DFT results

Compound	Space group	Case	measured	Functional	Result
siderite (iron carbonate)	-	-	a = 4.692, c = 15.38 Å (siderite, single crystal, X-ray diffraction)	DFT-PBEsol	lattice constant a 4.663 Å; lattice constant c 14.964 Å
Hf3S5Te	P31m	-	-	r2SCAN+D3(BJ)	lattice constant a 6.364 Å; lattice constant c 6.220 Å; density 6.268 g/cm³; mean distance to the nearest neighbour 2.564 Å
ordered In₀.₃₇₅Ga₀.₁₂₅Al₀.₅As	Pm	Ge incorporated on the As sublattice (site 6 of 8), site fraction 1/16	-	DFT-r2SCAN	lattice constant a 8.262 Å; lattice constant b 4.116 Å; lattice constant c 12.41 Å; mean distance from the doped site to its 4 nearest neighbours 2.468 Å; change in volume per atom 0.351 %
TiAu9	C2/m	-	-	DFT-r2SCAN	lattice constant a 9.131 Å; lattice constant b 4.062 Å; lattice constant c 9.341 Å
PbSc₂RuO₆	R3	-1% (0001) biaxial strain	-	DFT-r2SCAN	lattice constant a 5.424 Å; lattice constant c 14.80 Å; density 6.530 g/cm³; mean distance to the nearest neighbour 2.056 Å; shortest distance from Pb to its first shell of neighbours 2.362 Å; longest distance from Pb to its first shell of neighbours 2.362 Å
Pd₂In₃	P-3m1	-	a = 4.537, c = 5.508 Å	revPBE+D3	lattice constant a 4.528 Å; lattice constant c 5.522 Å
Sr₂MgPd₃Ge₄	P-4m2	-	-	DFT-r2SCAN	lattice constant a 4.390 Å; lattice constant c 10.62 Å
TaAu	Pmmn	-	-	DFT-r2SCAN	lattice constant a 3.138 Å; lattice constant b 3.701 Å; lattice constant c 6.033 Å; density 17.91 g/cm³; mean distance to the nearest neighbour 2.835 Å
Bi2Fe4O9	Pbam	-	a = 7.905, b = 8.428, c = 6.005 Å (diffraction, on the paper's own axes)	DFT-PBEsol	lattice constant a 7.911 Å; lattice constant b 8.434 Å; lattice constant c 5.928 Å
Cr₂TiW₂N₅	P3m1	-	-	DFT-r2SCAN	lattice constant a 2.813 Å; lattice constant c 13.54 Å
ErPt₂ Laves phase	-	-	a = 7.575 Å (diffraction)	r2SCAN+D3	lattice constant a 7.564 Å
NbWTa₂Te₈	Pmm2	-	-	r2SCAN+rVV10	lattice constant a 3.646 Å; lattice constant b 14.10 Å; lattice constant c 6.322 Å; density 8.475 g/cm³; mean distance to the nearest neighbour 2.764 Å